DFT results

Q: What does HSE06 + spin-orbit coupling give for holes in ZrSeS in P3m1?
A: The S (600 K, doping 1e+18 cm⁻³) is 585 uV/K, the S (600 K, doping 1e+19 cm⁻³) is 389 uV/K, the S (600 K, doping 1e+20 cm⁻³) is 211 uV/K and the S (600 K, doping 1e+21 cm⁻³) is 77 uV/K.

Task: estimate the r²SCAN result for BiCZr$_2$ in P6$_3$/mmc.
Answer: C$_{11}$ 186 GPa, C$_{12}$ 117 GPa, C$_{13}$ 84.2 GPa, C$_{33}$ 207 GPa and C$_{44}$ 78.3 GPa

Task: estimate the r2SCAN+rVV10 result for the PtSi(101)/LaTaO$_4$(100) interface.
Answer: minimum interfacial distance 1.65 Å and interface dipole Δ 0.69 eV

Q: What does r²SCAN give for wollastonite (CaO$_3$Si) in P$\bar{1}$?
A: The wavenumber of the most intense Raman band is 968 1/cm, the percentage of the total Raman spectral area in the strongest line is 23, the Raman scattering efficiency of the most intense mode is 20 ×10⁻⁹ per cm per sr, the total Raman scattering efficiency S is 87 ×10⁻⁹ per cm per sr and the average ion-clamped dielectric constant is 2.71.

Q: What does r2SCAN+rVV10 give for Br$_4$Cl$_2$Rb$_2$Zr in I4/mmm?
A: The calculated electronic band gap is 3.03 eV.

Q: What does r²SCAN give for Zr3N4 in R-3m (at 300 K)?
A: The lattice thermal conductivity is 5.0 W m⁻¹ K⁻¹, the isotopically pure lattice thermal conductivity is 5.1 W m⁻¹ K⁻¹, the lattice thermal conductivity of a polycrystal with 100 nm grains is 4.0 W m⁻¹ K⁻¹, the thermal diffusivity due to phonons is 2.0 mm²/s, the C$_V$ is 2.53 MJ/(m³ K) and the heat-capacity-weighted anharmonic phonon linewidth as a percentage of frequency is 5.1.

Task: estimate the r²SCAN result for AsNa$_3$Se$_3$ (111) in P2$_1$3.
Answer: surface energy σ 0.33 J/m^2

Q: What does r²SCAN give for S$_2$ScTl in R$\bar{3}$m?
A: The m*$_{DOS}$ (electrons) is 1.7 mₑ, the 300 K effective density of conduction-band states N$_C$ is 5.8e+19 per cm³, the energy separation to the next conduction band is 0.29 eV, the hole eff. mass is 0.36 mₑ, the valence-band density-of-states effective mass is 0.47 mₑ and the effective density of states for holes at T = 300 K is 8.1e+18 per cm³.

Q: What does r²SCAN give for Mg2CuZn3 in R-3m?
A: The absorptive part of the interband relative permittivity at 3 eV is 11 and the absorptive part of the interband relative permittivity at 5 eV is 2.9.

Q: What does HSE06 + spin-orbit coupling give for electrons in Ba3Ti2O7 in Fmm2?
A: The largest ratio of power factor to scattering time at 300 K is 10 ×10¹⁰ W/(m K² s), the largest ratio of power factor to scattering time at 600 K is 22 ×10¹⁰ W/(m K² s) and the largest ratio of power factor to scattering time at 900 K is 34 ×10¹⁰ W/(m K² s).

Q: What does HSE06 + spin-orbit coupling give for hole transport in ordered Mg$_{0.25}$Cd$_{0.75}$Te in P$\bar{4}$3m?
A: The S (900 K, doping 1e+18 cm⁻³) is 639 uV/K, the S (900 K, doping 1e+19 cm⁻³) is 441 uV/K, the S (900 K, doping 1e+20 cm⁻³) is 250 uV/K and the S (900 K, doping 1e+21 cm⁻³) is 99 uV/K.

Q: What does PBEsol give for orthorhombic PdTi martensite?
A: The atomic volume is 15.1 Å^3/atom.
When PdTi (Pm-3m) is measured, the volume is 16.08 Å³/atom (diffraction).

Q: What does r²SCAN give for GeNdSi in Imma?
A: The real permittivity ε′ at 633 nm is -6.9 and the imaginary relative permittivity (2nk) at 633 nm is 19.

Q: What does the study of a defect (r2SCAN, against HSE06's band edges, with one trapped carrier's self-interaction removed) give for Ga on Si's site in SiO2 in Ibam?
A: The defect formation energy (DFE) with E$_F$ at the center of the band gap, under defect-favoring growth conditions is 0.87 eV.

Task: estimate the r²SCAN result for TiW in P2$_1$/m.
Answer: optical absorption per unit volume of a small spherical particle in water between 400 and 700 nm 13 μm²/μm³ and optical absorption per unit volume of a small spherical particle in water between 700 and 1350 nm 5.3 μm²/μm³

Task: estimate the r²SCAN result for Cs4Dy3BiS8 in R-3m.
Answer: atomic volume 29.5 Å^3/atom

Task: estimate the r2SCAN+rVV10 result for AuBaBi in P6$_3$/mmc.
Answer: magnitude of C$_Q$(Bi) 646 MHz and frequency of the uppermost Bi NQR line 108 MHz

Task: estimate the HSE06 + spin-orbit coupling result for hole transport in Ca$_2$LaN$_4$Ta in Pmn2$_1$.
Answer: largest ratio of power factor to scattering time at 300 K 9.1 ×10¹⁰ W/(m K² s), largest ratio of power factor to scattering time at 600 K 22 ×10¹⁰ W/(m K² s) and largest ratio of power factor to scattering time at 900 K 30 ×10¹⁰ W/(m K² s)

Task: estimate the r2SCAN+rVV10 result for BiCa$_2$Cs$_2$Sb in P4mm.
Answer: bulk modulus B$_0$ 19 GPa

Q: What does HSE06 + spin-orbit coupling give for holes in Y3NTe3 in P21/c?
A: The S (300 K, doping 1e+18 cm⁻³) is 377 uV/K, the S (300 K, doping 1e+19 cm⁻³) is 190 uV/K, the S (300 K, doping 1e+20 cm⁻³) is 63 uV/K and the S (300 K, doping 1e+21 cm⁻³) is 28 uV/K.

Q: What does r²SCAN give for HfRh$_5$Ta$_2$ in Pbam?
A: The real permittivity ε′ at 633 nm is 7.4 and the imaginary relative permittivity (2nk) at 633 nm is 29.

Task: estimate the LDA result for BiCuInNi$_3$ in P$\bar{6}$m2.
Answer: electronic density of states near the Fermi level (within about 0.2 eV) 0.460 states/eV per atom

Q: What does r2SCAN+rVV10 give for C28H32O4S2 in P-1?
A: The modulus of rigidity is 5.6 GPa, the modulus of elasticity is 14.5 GPa, the Poisson's coefficient ν is 0.29, the theoretical density is 1.39 g/cc, the modulus of hydrostatic compression is 10.5 GPa and the A$_U$ is 4.8.

Task: estimate the PBEsol result for Cu$_6$TaTe$_8$V in P$\bar{4}$m2.
Answer: frequency of the lowest Γ-point optical mode (negative values denote imaginary frequencies) 36.28 1/cm

Q: What does r²SCAN give for AsNRuTh in P4/nmm?
A: The ħω_p is 2.60 eV, the root-mean-square Fermi velocity is 4.30 ×10⁵ m/s, the figure of merit ρ$_{0λ}$ is 34.4 ×10⁻¹⁶ Ω m², the lowest free-carrier plasma energy is 0.63 eV, the plasma frequency along the direction where it is highest is 3.16 eV and the resistivity × MFP along the best axis is 23.8 ×10⁻¹⁶ Ω m².

Task: estimate the r²SCAN result for Co$_2$Cr$_3$KS$_8$ in C2/m.
Answer: potassium electric field gradient (V$_{zz}$) -2.74 ×10²¹ V/m², K quadrupolar asymmetry parameter η$_Q$ 0.54, magnitude of C$_Q$(K) 4.00 MHz, frequency of the uppermost K NQR line 2.09 MHz, cobalt electric field gradient (V$_{zz}$) -1.98 ×10²¹ V/m² and Co quadrupolar asymmetry parameter η$_Q$ 0.41

Q: What does r2SCAN+U give for O$_{22}$Pr$_4$Si$_4$V$_5$ in P$\bar{1}$ (remark: 4f levels left out)?
A: The calculated lowest direct bandgap is 0.40 eV.

Task: estimate the r2SCAN and r2SCAN+rVV10 result for BaMgS$_2$ in Pnma.
Answer: static dielectric constant ε$_0$ 11.1

Q: What does r2SCAN+U give for Ag$_2$FeKO$_8$V$_2$ in P$\bar{3}$?
A: The distance to the convex hull is 0.0 meV/atom and the theoretical density is 4.75 g/cc.

Q: What does r2SCAN+rVV10 with HSE06 band edges give for PtSTe/SnS bilayer (remark: this method failed a lab check: barrier for holes)?
A: The valence band discontinuity ΔE$_v$ (positive if higher in the bottom layer) is -0.163 eV.

Task: estimate the r2SCAN with HSE06 band edges result for the hydrogen interstitial in 15R-CSi (at the defect's most favorable μ limit).
Answer: energy of defect formation with the Fermi level at the gap centre 2.75 eV

Q: What does r²SCAN give for ZrMoSi in I4/mmm?
A: The optical reflectivity R at 450 nm is 52 %, the optical reflectivity R at 550 nm is 59 %, the optical reflectivity R at 633 nm is 59 % and the optical reflectivity R at 650 nm is 60 %.